Calculated properties

compound  symmetry  system  lab value  theory  result
monoclinic NbW₃Ni₄Ge₄  #6  -  -  r2SCAN  lattice constant a 6.247 Å; length of lattice vector b 3.626 Å; c-axis lattice parameter 7.196 Å; crystallographic density D_x 11.92 g/cm³; mean nearest-neighbour (NN) spacing 2.425 Å; β (conventional cell) 90.91 deg
monoclinic Cu₂HgGeSSe₃  #8  -  -  r2SCAN  lattice constant a 8.079 Å; length of lattice vector b 8.105 Å; c-axis lattice parameter 6.765 Å; crystallographic density D_x 6.218 g/cm³; mean nearest-neighbour (NN) spacing 2.362 Å; β (conventional cell) 126.2 deg
rhombohedral ScZrPSe  #160  -  -  r2SCAN  lattice constant a 3.722 Å; c-axis lattice parameter 19.72 Å; crystallographic density D_x 5.184 g/cm³; mean nearest-neighbour (NN) spacing 2.637 Å
trigonal BeCdHgSe₃  #156  under biaxial strain of +1% in the (0001) plane  -  HSE06  lattice constant a 4.151 Å; c-axis lattice parameter 10.20 Å; crystallographic density D_x 6.100 g/cm³; mean nearest-neighbour (NN) spacing 2.449 Å; min. Se–1NN distance 2.182 Å; first-shell Se bond distance (max.) 2.639 Å
monoclinic Fe₂NiPd  #12  -  -  PBEsol  lattice constant a 5.108 Å; length of lattice vector b 7.313 Å; c-axis lattice parameter 2.582 Å; crystallographic density D_x 9.532 g/cm³; mean nearest-neighbour (NN) spacing 2.554 Å; mean interatomic distance between nickel and its 12 nearest neighbouring atoms 2.574 Å
orthorhombic S  #63  -  S (S8 molecular solid, Fddd): density = 2.07 g/cm³ (298 K)  HSE06+D3  lattice constant a 9.842 Å; length of lattice vector b 5.452 Å; c-axis lattice parameter 3.845 Å; crystallographic density D_x 2.064 g/cm³; mean nearest-neighbour (NN) spacing 1.861 Å; min. S–1NN distance 1.861 Å
cotunnite HfO₂  #62  under biaxial strain of +1.5% in the (001) plane  unstrained HfO2 (phase not stated): density = 10.108 g/cm³ (X-ray diffraction)  r2SCAN  lattice constant a 5.601 Å; length of lattice vector b 3.349 Å; c-axis lattice parameter 6.359 Å; crystallographic density D_x 11.72 g/cm³; mean nearest-neighbour (NN) spacing 2.120 Å; min. Hf–1NN distance 2.118 Å
L12 PtPd₃  #221  -  -  r2SCAN  lattice constant a 3.912 Å; crystallographic density D_x 14.27 g/cm³; mean nearest-neighbour (NN) spacing 2.766 Å; min. NN distance for Pt 2.766 Å
monoclinic Sc₈As₃Se₄  #12  S-on-Se substitution (S_Se) (site 1 of 3), 25% S substitution  -  r2SCAN  lattice constant a 10.75 Å; length of lattice vector b 10.76 Å; c-axis lattice parameter 7.586 Å; average bond length at the dopant site (6 nearest neighbors) 2.680 Å; volume change per atom -1.918 %
orthorhombic TiPd martensite  -  -  a = 4.55 Å (powder, X-ray diffraction, on the paper's own axes)  LDA  lattice constant a 4.483 Å; length of lattice vector b 2.724 Å; c-axis lattice parameter 4.798 Å
cubic Ir₈ZnSn₁₅  #216  -  -  r2SCAN  lattice constant a 12.68 Å
aragonite-type PbCO₃  -  -  a = 5.182, b = 8.495, c = 6.144 Å (aragonite type, single crystal, 300 K, Pmcn setting, single-crystal XRD, on the paper's own axes)  r²SCAN+rVV10  lattice constant a 5.989 Å; length of lattice vector b 5.174 Å; c-axis lattice parameter 8.515 Å